{"formula": "LiI (Fm-3m, 8 atoms per cell)", "source": "measured", "volume of the conventional unit cell [Å³]": 220.3}
{"formula": "UAsS (P4/nmm, 6 atoms per cell, diffraction)", "source": "measured", "volume of the conventional unit cell [Å³]": 121.1}
{"formula": "NH8ZnC3PO6 (P21/c, Z = 4, 297 K, diffraction)", "source": "measured", "volume of the conventional unit cell [Å³]": 739.2}
{"formula": "BP (zinc blende, F-43m, Z = 4, single crystal, X-ray diffraction)", "source": "measured", "volume of the conventional unit cell [Å³]": 93.21}
{"formula": "MoC (γ′, hexagonal, P63/mmc, Z = 4, x-ray diffraction)", "source": "measured", "volume of the conventional unit cell [Å³]": 81.67}
{"formula": "ZrH2 (I4/mmm, Z = 2, diffraction)", "source": "measured", "volume of the conventional unit cell [Å³]": 54.76}
{"formula": "Si2Mo (I4/mmm, Z = 2, diffraction)", "source": "measured", "volume of the conventional unit cell [Å³]": 80.5}
{"formula": "ZrAg2Se2O6F2 (Cmce, 104 atoms per cell, 293 K, diffraction)", "source": "measured", "volume of the conventional unit cell [Å³]": 1453}
{"formula": "SmBiW2O9 (Pnma, Z = 4, 293 K, diffraction)", "source": "measured", "volume of the conventional unit cell [Å³]": 732.9}
{"formula": "Ti6O11 (P-1, Z = 2, diffraction)", "source": "measured", "volume of the conventional unit cell [Å³]": 358}
{"formula": "Ba3YbB3O9 (P63cm, 96 atoms per cell, diffraction)", "source": "measured", "volume of the conventional unit cell [Å³]": 1341}
{"formula": "Al2O3 (Pna21, 40 atoms per cell, diffraction)", "source": "measured", "volume of the conventional unit cell [Å³]": 358.9}
{"formula": "KNiF3 (perovskite, Pm-3m, 5 atoms per cell, cubic or pseudocubic cell)", "source": "measured", "volume of the conventional unit cell [Å³]": 64.63}
{"formula": "Co2NbGa (Fm-3m, Z = 4, 298 K)", "source": "measured", "volume of the conventional unit cell [Å³]": 210.6}
{"formula": "AuAl2 (CaF2 type, Fm-3m, 12 atoms per cell)", "source": "measured", "volume of the conventional unit cell [Å³]": 215.9}
{"formula": "UPt2Si2 (CaBe2Ge2 type, P4/nmm, Z = 2)", "source": "measured", "volume of the conventional unit cell [Å³]": 170.7}
{"formula": "NaCO2 (P21/c, 16 atoms per cell, 295 K, diffraction)", "source": "measured", "volume of the conventional unit cell [Å³]": 190.8}
{"formula": "NaInS2 (R-3m, hexagonal axes, Z = 3, diffraction)", "source": "measured", "volume of the conventional unit cell [Å³]": 249.1}
{"formula": "Ba2P2O7 (Pnma, Z = 4, 296 K, diffraction)", "source": "measured", "volume of the conventional unit cell [Å³]": 719.9}
{"formula": "Mg6Cu16Si7 (Fm-3m, Z = 4, diffraction)", "source": "measured", "volume of the conventional unit cell [Å³]": 1581}
{"formula": "FeSb2O4 (schafarzikite, P42/mbc, Z = 4, single crystal, X-ray diffraction)", "source": "measured", "volume of the conventional unit cell [Å³]": 436.3}
{"formula": "Ba6Li2P12Pb3O40 (P-1, 63 atoms per cell, 293 K, diffraction)", "source": "measured", "volume of the conventional unit cell [Å³]": 893.2}
{"formula": "Ho3Rh2In4 (P-6, Z = 1, Guinier powder XRD)", "source": "measured", "volume of the conventional unit cell [Å³]": 197.1}
{"formula": "HoCr2Al20 (CeCr2Al20 type, Fd-3m, 184 atoms per cell)", "source": "measured", "volume of the conventional unit cell [Å³]": 2980}